According to r2SCAN, Tc2ReN (No. 187) has a color coordinate L* of 79, an a* of 1, a b* of 0.00 and a C* value in CIELAB color space of 1.
According to r²SCAN+rVV10, SnSc3Rb3Se8 (No. 166) has an EFG tensor eigenvalue V_zz for Rb of -6.84 ×10²¹ V/m², an EFG asymmetry parameter η at the Rb site of 0.54, a Rb quadrupolar coupling constant C_Q (absolute value) of 22.1 MHz, a highest-frequency Rb NQR line of 11.6 MHz, an EFG tensor eigenvalue V_zz for Sc of 0.33 ×10²¹ V/m² and an EFG asymmetry parameter η at the Sc site of 0.57.
According to r2SCAN, Al3CuHf2 (No. 166) has a hyperbolic bandwidth of 0.00 eV, a C* (CIE L*C*h) of 2, a L* value of 76, a CIE a* of -1, a CIE b* of -1 and a lowest plasma energy E_p over electric-field directions of 3.72 eV.
According to r²SCAN+U, KNi3AlSi3O12H2 (No. 1) has an average partial charge on potassium by Bader partitioning of 0.90 e, an average partial charge on nickel by Bader partitioning of 1.37 e, an average partial charge on aluminum by Bader partitioning of 2.57 e, an average partial charge on hydrogen by Bader partitioning of 0.55 e, an average partial charge on silicon by Bader partitioning of 3.33 e and an average partial charge on oxygen by Bader partitioning of -1.55 e.
At the r²SCAN with HSE06 band edges level, C on Si's site in Si2ON2 (Cmc21) shows an unpaired-electron count n_unp at a net charge of +1 of 1, an unpaired-electron count n_unp at a net charge of 0 of 0.00 and an unpaired-electron count n_unp at a net charge of -2 of 0.00.
According to r2SCAN, Ag4Mg3Ca (No. 123) has an optical dielectric constant (real part, 633 nm) of -20 and an imaginary part of the dielectric constant at a wavelength of 633 nm of 8.8.
According to r²SCAN+rVV10, C26H28CoN2O10 (P-1) has a magnetization of 0.061 T.
According to HSE06, Mn2Gd2O7 (No. 12) (on the lattice of Gd2Ti2O7) has a magnetization M of 1.8 μB per atom.
According to PBEsol, Sn2MgFe3 (No. 191) (remark: without LO-TO splitting) has a highest optical phonon frequency at Γ of 342 cm^-1.
At the r²SCAN with HSE06 band edges level, Co at the Ga position in chalcopyrite AlGaP2 (in the growth that favours it most) shows a formation energy at the VBM for charge state +2 of 1.92 eV, a formation energy at the VBM for charge state +1 of 1.76 eV, a formation energy at the VBM for charge state 0 of 1.94 eV, a formation energy at the VBM for charge state -1 of 2.57 eV and a formation energy at the VBM for charge state -2 of 4.95 eV.
According to r²SCAN shifted to the HSE06 gap, TaAg3O4 (No. 15) has a theoretical absorption onset relative to the band gap of 0.62 eV, an absorption threshold for vertical transitions at α = 10 μm⁻¹ of 3.22 eV, an α at 589 nm (direct transitions only) of 0.00 per μm and an ideal solar cell efficiency η (thickness L = 0.5 μm, direct absorption) of 8.3 %.
At the the RPA on formation and cohesion (on r²SCAN's orbitals) level, AlRh3Sc (No. 12) shows a RPA-calculated E_form of -0.87 eV/atom and an E_coh (RPA) of 5.69 eV/atom.
According to r2SCAN, α′-CoFe has a bulk modulus K of 201 GPa. In the lab, CoFe (Pm-3m) shows a bulk modulus of 188 GPa (300 K).
At the r2SCAN level, InHf2P (No. 166) shows a color coordinate L* of 79, an a* of -2, a b* of 0.00 and a C* value in CIELAB color space of 2.
According to r2SCAN, BaTaN2 (P4/nmm) has a mean atomic volume of 17 Å^3/atom.
At the r²SCAN+rVV10 level, ScGeTe3 (No. 11) shows a ρ of 5.60 g/cm³, an E_hull (compound itself excluded from the hull) of 72 meV per atom, an energy of cohesion of 3.83 eV/atom and an electronic density of states at the Fermi level N(E_F) of 0.37 per eV per atom.
According to r²SCAN+D3(BJ), AuPd3 (No. 139) has a mean atomic volume of 15 Å^3/atom.
According to r2SCAN, YMnSi2 (P21/m) has an average partial charge on yttrium by Bader partitioning of 1.63 e, an average partial charge on manganese by Bader partitioning of 0.17 e and an average partial charge on silicon by Bader partitioning of -0.90 e.
According to vdW-DF, Zr2CN4 (No. 164) has an electron effective mass of 0.78 m_e.
According to r2SCAN, RbC2N7O6 (P-1) has a centre of the most intense infrared absorption band of 1643 cm^-1, a band strength A of the most intense IR absorption of 665 km/mol, a total IR intensity of 2915 km/mol and a frequency of the highest polar LO mode of 1667 cm^-1.
At the r²SCAN+rVV10 level, Bi2Sr6NSe (No. 14) shows an E_form of -1.2 eV/atom.
At the HSE06 level, a defect pair of Si on the C site and Al at the Si position in 4H-SiC (No. 186) shows a complex binding energy (Al(Si)^{0} + Si(C)^{1+} -> (Al(Si)-Si(C))^{1+}, positive = bound) of 1.30 eV, a complex binding energy (Al(Si)^{1-} + Si(C)^{1+} -> (Al(Si)-Si(C))^{0}, positive = bound) of 0.74 eV and a complex binding energy (Al(Si)^{1-} + Si(C)^{0} -> (Al(Si)-Si(C))^{1-}, positive = bound) of -0.41 eV.
At the r²SCAN shifted to the HSE06 gap level, Hf2O(AsO4)2 (C2/m) shows a refractive index at 589 nm at 10° to the c axis of 1.79, a refractive index n_b at 589 nm of 1.82 and a n (λ = 589 nm, E nearly ⊥ bc) of 1.82.
At the r²SCAN+rVV10 level, amorphous Ge18Se48Te34 (remark: a learned potential made the glass; its conductivities tend to be high) shows a k_min(300 K) in the Cahill-Pohl model of 0.23 W/mK, a high-T Cahill-Watson-Pohl minimum thermal conductivity of 0.23 W/mK, a longitudinal sound velocity of 2.09 km s⁻¹ and a transverse speed of sound of 1.13 km s⁻¹.
According to r2SCAN, Cu4YCa2Ge4 (No. 71) has an average partial charge on calcium by Bader partitioning of 1.35 e, an average partial charge on yttrium by Bader partitioning of 1.69 e, an average partial charge on copper by Bader partitioning of -0.20 e and an average partial charge on germanium by Bader partitioning of -0.90 e.
According to r2SCAN, NiFe3Zr2 (No. 194) has a number of electrons in occupied 4d states per Zr atom of 3.2, a normalized first moment of the occupied Zr 4d projected density of states about E_F of -2.12 eV, a number of electrons in occupied 3d states per Fe atom of 6.8, a normalized first moment of the occupied Fe 3d projected density of states about E_F of -2.43 eV, a number of electrons in occupied 3d states per Ni atom of 8.8 and a normalized first moment of the occupied Ni 3d projected density of states about E_F of -2.17 eV.
According to a learned potential, harmonic, on a structure that the potential relaxed and DFT didn't, NbBiO4 (No. 36) has a MLIP-predicted lowest ω_opt(Γ) (< 0 if imaginary) of -153 cm^-1, a maximum phonon frequency at Γ from a machine-learned interatomic potential (no NAC) of 889 cm^-1, a minimum phonon frequency over cell-doubling q-points with a machine-learned interatomic potential (negative values denote imaginary frequencies) of -130 cm^-1, an imaginary soft-mode frequency from an ML potential (most negative value, 0 if none) of -153 cm^-1 and an upper limit of the phonon spectrum predicted by an ML potential of 976 cm^-1. Experiment gives NbBiO4 (Pnna) a highest zone-centre phonon of 894 cm⁻¹ (powder, Raman scattering at room temperature).
According to r²SCAN with HSE06 band edges, N at the O position in PtPd2MgO6 (No. 65) (site 8p at 0.21 0.37 0) has an unpaired-electron count n_unp at a net charge of 0 of 1 and an unpaired-electron count n_unp at a net charge of -1 of 0.00.
At the r²SCAN+rVV10 level, C10H10ClCrNO3 (No. 2) shows an energy spacing of the two uppermost valence bands of 0.03 eV.
According to r²SCAN+rVV10 with HSE06 band edges, a H vacancy in C6H2PO2F5 (No. 4) (site 2a at 0.47 0.0 0.89, in the growth that favours it most) has an energy of defect formation with the Fermi level at the gap centre of 0.98 eV.
At the r2SCAN level, CuGeP2 (No. 122) (remark: metallic, and in good metals electrons carry most of the heat) shows a κ_e (Wiedemann–Franz, 300 K) of 23 W/mK, a Pugh ratio (K/G) of 3.95, a longitudinal speed of sound of 5.30 km s⁻¹, a transverse elastic wave velocity v_t of 2.30 km s⁻¹, an average sound velocity of 2.60 km s⁻¹, a characteristic Debye temperature Θ of 292 K and a minimum phonon thermal conductivity of 0.79 W/mK.
At the r2SCAN level, NiTa2As (No. 38) shows a Ta 5d projected DOS at the Fermi level (states/eV per Ta atom) of 0.57, a Ni 3d projected DOS at the Fermi level (states/eV per Ni atom) of 0.41, an As 4s projected DOS at the Fermi level (states/eV per As atom) of 0.008 and an As 4p projected DOS at the Fermi level (states/eV per As atom) of 0.062.